DFT results

Formula; Symmetry; Case; Functional; Remark; Result; expt.
tetragonal BeZnSi2As4; I-4; at a temperature of 300 K; DFT-r2SCAN; -; "frequency below which heat is carried (50%) 57 cm-1; frequency below which heat is carried (90%) 114 cm-1"; -
trigonal Cs3RbTe2O8; P-3m1; -; DFT-r2SCAN; -; "electron mass (in the ab plane) 0.66 m_e; electron mass (along c) 0.54 m_e"; -
niobium trisulfide-I; -; -; HSE06+D3; -; net moment 0.00 μB/atom; -
monoclinic TlP3O9; Cc; -; DFT-r2SCAN; -; "field gradient Vzz (Tl) 7.83 ×10²¹ V/m²; field gradient's asymmetry (Tl) 0.84"; -
monoclinic Ba2RhAg; P2_1/m; -; DFT-r2SCAN; -; "plasma frequency 1.78 eV; rms Fermi velocity 4.58 ×10⁵ m/s; resistivity times mean free path 74.3 ×10⁻¹⁶ Ω m²; lowest plasma frequency 1.41 eV; highest plasma frequency 2.30 eV; resistivity times mean free path along best axis 46.8 ×10⁻¹⁶ Ω m²"; -
orthorhombic Pd6Ag5Bi; Immm; -; DFT-r2SCAN; -; "elastic constant (C11) 174 GPa; elastic constant (C12) 121 GPa; elastic constant (C13) 92.0 GPa; elastic constant (C22) 150 GPa; elastic constant (C23) 127 GPa; elastic constant (C33) 173 GPa"; -
La3PtSi3; Imm2; -; DFT-r2SCAN; -; states at the Fermi level 0.58 per eV per atom; -
orthorhombic CsTlPdBr4; Pmmm; -; r²SCAN+rVV10 shifted to the HSE06 gap; -; "calculated onset above band gap 1.06 eV; onset of direct absorption at 10 per μm 3.61 eV; direct absorption at 589 nm 0.00 per μm; efficiency of an ideal solar cell 0.5 μm thick by direct absorption 3.0 %"; -
Y/a-HfO2; -; -; DFT-r2SCAN; "a learned potential made the glass; this method failed a lab check: effective work function on HfO₂"; effective work function 3.31 eV; -
orthorhombic MgCo6As3P; Amm2; -; DFT-r2SCAN; -; "nearest neighbours (Co–P) 2.18 Å; nearest neighbours (Co–As) 2.27 Å; nearest neighbours (Mg–P) 2.68 Å"; -
monoclinic CrP5O15; Pc; -; r²SCAN+U+rVV10; -; "electron mass within layers 23 m_e; electron density of states mass 10 m_e; effective density of conduction states at 300 K 8.3e+20 per cm³; distance to the next conduction band of its spin 0.00 eV; hole mass 7.4 m_e; hole mass within layers 4.9 m_e"; -
hexagonal Mg6PdBi2; P-62m; -; DFT-r2SCAN; -; "mean Bader basin volume (Mg) 8.1 Å³; mean Bader basin volume (Pd) 53.0 Å³; mean Bader basin volume (Bi) 52.8 Å³"; -
monoclinic Pd4Au5; C2/m; -; DFT-r2SCAN; -; "density 15.90 g/cm³; mean distance to the nearest neighbour 2.828 Å; lattice constant b 4.030 Å; β of the conventional cell 108.1 °; mean distance from the Au site to its 12 nearest neighbours 2.851 Å"; -
LiBC; P63/mmc; -; DFT-r2SCAN; -; "mean phonon frequency (Li) 387 cm-1; mean phonon frequency (B) 796 cm-1; mean phonon frequency (C) 727 cm-1"; -
monoclinic H2SO4 (sulfuric acid); C2/c; -; r²SCAN+rVV10; -; "mean Bader basin volume (H) 1.4 Å³; mean Bader basin volume (S) 3.5 Å³; mean Bader basin volume (O) 16.5 Å³"; -
AlN; P63mc; O migration by the interstitial mechanism, wurtzite, charge -2; DFT-r2SCAN; -; "migration barrier (within the (0 0 1) plane) 1.18 eV; upper bound on the migration barrier (in all three dimensions) 1.46 eV"; -
monoclinic NaLiMnO3; C2/m; -; r²SCAN+U; -; calculated band gap 2.58 eV; -
Sr4Mn3O8Cl2; I4/mmm; -; r²SCAN+U; -; electron mass (in the ab plane) 0.29 m_e; -
FeSb2O4; P42/mbc; -; r²SCAN+U+rVV10; -; volume 15.6 Å³/atom; volume 15.60 Å³/atom (diffraction)
manganoquadratite (AgMnAsS3); -; -; DFT-r2SCAN; -; "electrons per atom (filled shells, As 4p) 2.7; electrons per atom (filled shells, S 3p) 4.8; band centre from the valence band top (filled shells, S 3p) -3.43 eV"; -
(100)-oriented monoclinic LiAuS2 surface; C2/m; 6.7 Å thick; DFT-PBEsol; -; surface energy 0.23 J/m2; -
monoclinic Fe2AlSi; P2_1; -; DFT-r2SCAN; -; net moment 0.81 μB/atom; -
orthorhombic YCuHfS4; Imma; electrons as charge carriers; r²SCAN with spin–orbit coupling; The undoped crystal's own electrons and holes change the coefficient by 10 μV/K or more up to 10¹⁹ per cm³ at 600 K and up to 10¹⁹ at 900 K, and the second set's often at heavier doping and lower temperature too. Those values hang on the gap, and on giving electrons and holes the same relaxation time. r2SCAN usually makes a gap too narrow. HSE06 gives these bands a gap of 0.99 eV; "Seebeck coefficient at 300 K (doping 1e+18 per cm³) -310 μV/K; Seebeck coefficient at 300 K (doping 1e+19 per cm³) -139 μV/K; Seebeck coefficient at 300 K (doping 1e+20 per cm³) -46 μV/K"; -
Sc3Ru2PdIn3; P-62m; (10-10) surface, 6.6 Å film; DFT-r2SCAN; -; surface energy 1.50 J/m2; -
InGa3Sb4; P-43m; (110) surface; r²SCAN+rVV10; -; surface energy 0.63 J/m2; -
BaGe4O9; P321; As on Ge's site, site 2d at 1/3 2/3 0.1, in the growth that favours it most; r²SCAN with HSE06 band edges; -; formation energy with Fermi level in mid gap -0.27 eV; -
La7Ir5; C2/m; -; DFT-r2SCAN; -; energy of formation -0.74 eV/atom; -
trigonal Cs3TlNp2O9; P-3m1; -; DFT-r2SCAN; -; "energy above hull 119 meV/atom; cohesive energy 4.88 eV/atom; density 7.20 g/cm³; formation energy with spin-orbit coupling -2.348 eV/atom"; -
(001)-oriented monoclinic Mg3Rh2Zn4 surface; C2/m; 7.7 Å thick; DFT-PBEsol; -; work function 3.21 eV; -
rhombohedral Mg2Pt3Sb; R-3m; -; DFT-r2SCAN; -; volume 18.1 Å³/atom; -
P4S9; P21/m; no spin; r²SCAN+D4; -; calculated least direct gap 2.78 eV; -
tetragonal RuAl8; I4/mmm; -; DFT-r2SCAN; -; "interband ε2 (3 eV) 21; interband ε2 (5 eV) 7.4"; -